DFT results

- Ba$_2$Sr$_3$CaMg$_2$Si$_4$O$_{16}$ (P3m1): HSE06 theoretical E$_g$ 6.6 eV
- GaO (Pbca): DD-r2SCANH with spin-orbit coupling theoretical E$_g$ 3.9 eV
- Ga$_2$Si$_2$O$_7$ (C2/m): DD-r2SCANH with spin-orbit coupling theoretical E$_g$ 7.5 eV
- NiB2O4 (C2/c), spins up-down-up-down: SOGGA theoretical E$_g$ 1.2 eV
- AgOsCl6 (P42/m): HSE06 theoretical E$_g$ 1.7 eV
- ordered ZnSe$_{0.5}$S$_{0.5}$ (P$\bar{4}$m2), 2/2 superlattice: DD-r2SCANH theoretical E$_g$ 3.2 eV
- ZrCr2Pd9 (P4/mmm): PBEsol+DMFT theoretical E$_g$ 0.0 eV
- RbYS$_2$ (P6$_3$/mmc), biaxially strained by +0.75% in the (10$\bar{1}$0) plane: HSE06 theoretical E$_g$ 3.3 eV [expt.: RbYS2 (R-3m): band gap = 4.04 eV (doped, band edge in photoluminescence excitation)]
- double perovskite Cs$_2$AgInF$_6$ (Fm$\bar{3}$m): r²SCAN theoretical E$_g$ 2.8 eV
- YAgOS (R$\bar{3}$m): HSE06 theoretical E$_g$ 2.1 eV
- In4Ga3N6Sb (R3m): HISS+SOC theoretical E$_g$ 0.0 eV
- C$_3$H$_5$N$_9$ (P$\bar{1}$), biaxially strained by -1% in the (001) plane: r2SCAN+D3(BJ) theoretical E$_g$ 3.5 eV
- Sr$_3$CoTi$_2$O$_9$ (P$\bar{3}$m1): HSE06 theoretical E$_g$ 2.1 eV
- Zn$_7$Se$_4$S$_2$Te (Cm), applied [001]–[010] shear of +3.6%: GGA-PBEsol theoretical E$_g$ 0.9 eV
- Cu$_3$ZnW$_4$O$_{16}$ (P1): HSE06 theoretical E$_g$ 3.4 eV
- Mg$_5$ZnS$_2$Te$_4$ (P3m1): HSE06 theoretical E$_g$ 2.5 eV